{"formula": "Bi2Ge2STe4", "sg": "R3m", "xc": "MN15", "calculated min. direct gap [eV]": 2.286}
{"formula": "S2Se4W3", "sg": "P3m1", "xc": "optB88-vdW", "calculated min. direct gap [eV]": 0.952}
{"formula": "ordered Sc0.75In0.25N", "sg": "Cmmm", "case": "+3% biaxial strain in the (001) plane", "xc": "DSH", "calculated min. direct gap [eV]": 1.897}
{"formula": "2H-LiS2Ta", "xc": "LDA (VWN)", "calculated min. direct gap [eV]": 1.663}
{"formula": "3R-molybdenum diselenide", "sg": "R3m", "case": "+1% uniaxial strain along [0001]", "xc": "HSE12", "calculated min. direct gap [eV]": 2.198, "lab value": "unstrained MoSe2 (P63/mmc): smallest direct gap = 1.55 eV (single crystal, 300 K, A exciton transition energy, exciton binding not added, piezoreflectance)"}
{"formula": "BeCd2SeTe2", "sg": "Imm2", "xc": "HISS+SOC", "calculated min. direct gap [eV]": 1.867}
{"formula": "Na2FeC5N6H4O3", "sg": "Pnnm", "xc": "HSE06 hybrid DFT", "calculated min. direct gap [eV]": 4.026, "hole effective mass (harmonic mean over directions) [m₀]": 4.351, "lab value": "optical gap = 2.45 eV (single crystal, along a, 100 K, polarized absorption)"}
{"formula": "C10H10Br4", "sg": "P2_1/c", "case": "at 2 GPa", "xc": "r2SCAN meta-GGA", "calculated min. direct gap [eV]": 3.066}
{"formula": "CuS7Sc3Si", "sg": "P6_3", "xc": "r2SCAN meta-GGA", "calculated min. direct gap [eV]": 1.900}
{"formula": "marcasite-type osmium ditelluride (0 1 0)", "case": "12.8 Å film", "xc": "HSE06 hybrid DFT", "calculated min. direct gap [eV]": 0.530}
{"formula": "CH6BF4N3", "sg": "R3m", "case": "at 2 GPa", "xc": "HSE06+D3", "calculated min. direct gap [eV]": 7.444, "hole effective mass (harmonic mean over directions) [m₀]": 3.146, "lab value": "CH6BF4N3 (R3m) at ambient pressure: optical gap = 6.42 eV (UV transmission cut-off edge)"}
{"formula": "macedonite (lead titanium oxide)", "case": "+0.75% uniaxial strain along [110]", "xc": "WC", "calculated min. direct gap [eV]": 1.853}
{"formula": "ZnMoO4", "sg": "P21/c", "case": "-1.5% biaxial strain in the (001) plane", "xc": "HSE06 hybrid DFT", "calculated min. direct gap [eV]": 5.806, "lab value": "unstrained ZnMoO4 (P2/c): band gap = 3.17 eV (powder, diffuse reflectance)"}
{"formula": "ordered Ga0.2Al0.8Sb", "sg": "I-4m2", "xc": "DFT-LDA", "calculated min. direct gap [eV]": 0.813, "lab value": "Ga0.2Al0.8Sb (alloy, F-43m): band gap = 1.49 eV (300 K, cast ingot, p-type 8.6e17 to 2.8e18 cm-3, optical)"}
{"formula": "Ba2AgSb", "sg": "Fm-3m", "case": "on the lattice of Ca2AgSb", "xc": "r2SCAN+D3(BJ)", "remark": "doubtful: the gap is so narrow that the bands may be crossed or inverted", "calculated min. direct gap [eV]": 0.412}
{"formula": "HfGeN2O", "sg": "Cc", "case": "-1.5% biaxial strain in the (001) plane", "xc": "ωB97X", "calculated min. direct gap [eV]": 9.292}